Ra2B5O9I (Pnn2), potassium substitutional on radium, site 4c at 0.22 0.55 0.15 / r²SCAN with HSE06 band edges (remark: further charges may be stable) / unpaired electrons (charge 0) 1 / unpaired electrons (charge -1) 0.00
V2Mo5 (C2/m) / DFT-r2SCAN / elastic constant (C46) -1.0 GPa
MnTeS (F-43m) / DFT-r2SCAN / volume 23.2 Å³ per atom
Mn7GeN2 (P4/mmm) / DFT-r2SCAN / mean Bader basin volume (Mn) 12.3 Å³ / mean Bader basin volume (Ge) 21.1 Å³ / mean Bader basin volume (N) 9.8 Å³
Rb3K3TeS2Se3 (R3), +1.5% uniaxial strain along [1-100] / DFT-PBEsol / lowest optical phonon at the zone centre (negative if imaginary) 26.52 cm⁻¹
Sb2O2(CO3) (Cm) / r²SCAN+rVV10 and r²SCAN / largest shear thickness coupling k2 29.9 % / largest clamped film e31f 0.74 C/m² / largest harvesting figure 3.9 GPa
Zr4Rh3Pt (Pm) / DFT-r2SCAN / shear modulus 40.6 GPa / Young's modulus 113 GPa / Poisson ratio 0.38 / density 9.83 g/cm³ / hydrostatic bulk modulus 156 GPa / universal anisotropy index 1.1
ZnScTe (R-3m) / r²SCAN+rVV10 / plasma frequency 1.90 eV / rms Fermi velocity 3.59 ×10⁵ m/s / resistivity times mean free path 57.0 ×10⁻¹⁶ Ω m² / lowest plasma frequency 0.42 eV / highest plasma frequency 2.30 eV / resistivity times mean free path along best axis 39.4 ×10⁻¹⁶ Ω m²
Sr3Ga2Al4 (C2/m) / DFT-r2SCAN / shear modulus 33.0 GPa / Young's modulus 79.8 GPa / Poisson ratio 0.21 / density 3.67 g/cm³ / hydrostatic bulk modulus 44.2 GPa / universal anisotropy index 0.66
CoPtF6 (R-3) / DFT-HSE06 / magnetic moment 0.38 μB per atom
LiNiAsO4 (Imma) / a learned potential, Reuss's bound at 300 K, on a structure that the potential relaxed and DFT didn't / Reuss bulk modulus at 300 K by a learned potential 144.5 GPa
NaNO2 (Imm2) / DFT-r2SCAN / volume 13.0 Å³ per atom; vs lab value: volume = 13.83 Å³/atom (diffraction)